Computed values

Crystal; Space group; Case; Theory; Remark; Result; experimental value
tetragonal AlBP2; P-4m2, No. 115; -2.25% biaxial strain in (110), no Poisson relaxation; GGA-PBEsol; -; "total energy per atom referenced to zero strain 15.02 meV atom⁻¹; average in-plane normal stress (+ tensile, − compressive) -6.885 GPa"; -
LiSrP; Pnma; -; GGA-PBEsol; -; "Fröhlich polaron coupling constant αe of conduction-band electrons 1.04; Fröhlich polaron binding energy for electrons 35.3 meV; Fröhlich coupling constant for holes 0.96; large-polaron binding energy Ep (holes) 32.6 meV; optical dielectric constant entering the Fröhlich polaron model 8.34; static dielectric constant used in the polaron calculation 18.9"; -
tetragonal BaLi2SiSe4; I-42m, No. 121; -; an optimally tuned hybrid (PBE-based, with a spin-orbit correction); -; calculated difference between the minimum direct gap and the fundamental gap with the optimally tuned hybrid functional 0.00 eV; -
tetragonal In2AsN; P-4m2, No. 115; -; PBE+D3(BJ); doubtful: it includes the strain energy of another functional's geometry; formation energy referenced to the F-43m phases of InAs and InN 188.4 meV atom⁻¹; -
triclinic U2Fe3K2O10; P1, No. 1; -; r2SCAN+U; the magnetic order is undecided; "largest local moment 3.70 μB; magnetization 0.00 T; ferromagnetic stabilization energy relative to the lowest competing magnetic order -59 meV per magnetic atom"; -
monoclinic Fe2BaSe2S2; C2/m, No. 12; -; r2SCAN linear response; -; "magnon bandwidth from linear-response theory 241 meV; Weiss constant θ from linear-response Jij -2260 K; magnon velocity from linear response 105.2 km s⁻¹; mean-field T_N from linear-response exchange constants 1995 K"; -
seifertite (SiO2); Pbcn; -; GGA-PBE; -; calculated minimum direct band gap 5.28 eV; SiO2 (P42/mnm): optical gap = 8.75 eV (single crystal, 290 K, optical absorption threshold)
hexagonal Ir3MgCa2; P6_3/mmc, No. 194; -; r²SCAN; the magnetic order is undecided; magnetic moment per atom 0.1 μB per atom; -
Tl2TiS3; Cmcm; -; HSE06; -; calculated minimum direct band gap 1.84 eV; -
alpha-GeSe; Pnma; -; r2SCAN, of the electrons alone, at long wavelengths; -; "double refraction 0.189; refractive index n 3.563"; refractive index = 4.25 (at 589 nm)
cubic Ga12PtY4; Im-3m, No. 229; -; GGA-PBE; -; magnetic moment per atom 0.0 μB per atom; -
tetragonal Hg2PdMgLi4; I4/mmm, No. 139; -; r²SCAN; -; magnetic moment per atom 0.0 μB per atom; -